First-principles data

r²SCAN+rVV10 run on radium strontium telluride Ra₃SrTe₄ (Cmmm) finished: atomic volume = 44 Å³ per atom
DFT (PBEsol) run on La₂AgN₂O (C2/m) finished: atomic volume = 16 Å³ per atom
DFT-LDA run on NaH₃N₃C₃O₃Cl (R3m), -1.5% isotropic strain within the (0001) plane finished: atomic volume = 12 Å³ per atom
DFT (r2SCAN) run on magnesium platinum germanide Mg₄Pt₇Ge₆ (Im-3m) finished: atomic volume = 16 Å³ per atom
DFT (r2SCAN) run on NaSr₂LaBe₈N₈ (P422) finished: atomic volume = 11 Å³ per atom
DFT (r2SCAN) run on Ba₅I₂O₁₂ (Pnma) finished: atomic volume = 16 Å³ per atom
DFT (PBEsol) run on NiWO4 (P2/c), at 8 GPa finished: atomic volume = 10 Å³ per atom [measured: NiWO4 (P2/c) at ambient pressure: volume 10.65 Å³/atom (diffraction)]
hybrid DFT (HSE06) run on Sc-Pd-Cu-Ga compound ScPd₄CuGa₂ (P4/mmm) finished: atomic volume = 15 Å³ per atom
hybrid DFT (HSE06) run on Sr₂La₄Al₅OsO₁₈ (P-3) finished: atomic volume = 11 Å³ per atom
DFT (PBEsol) run on vanadium bismuth oxide V₂Bi₅O₁₂ (C2/m), AFM, alternating (110) planes finished: atomic volume = 14 Å³ per atom
r²SCAN+rVV10 run on bismuth tin chloride BiSn₂Cl₇ (C2/c) finished: atomic volume = 28 Å³ per atom
DFT (PBEsol) run on Y-Ir compound YIr (P6₃/mmc) finished: atomic volume = 22 Å³ per atom [measured: YIr (Pm-3m): volume 19.65 Å³/atom (diffraction)]
MACE-MPA-0 (machine-learned potential) run on distorted-rutile NbO₂ (I4₁/a), +0.5% isotropic strain within the (001) plane finished: atomic volume = 12 Å³ per atom [measured: unstrained NbO2 (I41/a): volume 11.69 Å³/atom (diffraction)]
DFT (r2SCAN) run on cobalt nickel germanide Co₂NiGe₂ (Pmma) finished: atomic volume = 12 Å³ per atom
PET-OMAD-S (machine-learned potential) run on yttrium silver telluride YAgTe₂ (P3m1) finished: atomic volume = 31 Å³ per atom
DFT (r2SCAN) run on perovskite TbRhO₃ finished: atomic volume = 11 Å³ per atom [measured: volume 11.51 Å³/atom (294 K, diffraction)]
DFT (r2SCAN) run on lead magnesium sulfide Pb₂MgS₃ (Amm2) finished: atomic volume = 25 Å³ per atom
r²SCAN+rVV10 run on barium platinum gold bromide Ba₆Pt₂AuBr₃ (C2/m) finished: atomic volume = 36 Å³ per atom
HSE06+D3 run on sphalerite-type CdSe finished: atomic volume = 28 Å³ per atom [measured: CdSe (P63mc): volume 28.05 Å³/atom (diffraction)]
r²SCAN+U+rVV10 run on Mn₂I₃Cl (C2/m) finished: atomic volume = 32 Å³ per atom
DFT (r2SCAN) run on lanthanum gallium tungsten oxide LaGaWO₆ (P2₁/m) finished: atomic volume = 13 Å³ per atom
SevenNet-0+D3(BJ) (machine-learned potential) run on C₄H₁₂Br₄CuN₂ (C2/c), at 3 GPa finished: atomic volume = 10 Å³ per atom
rev-vdW-DF2 run on CuNbTe2 (P21/m) finished: atomic volume = 22 Å³ per atom
r²SCAN+D4 run on SbSeI (Pnma) finished: atomic volume = 32 Å³ per atom [measured: volume 31.15 Å³/atom (diffraction)]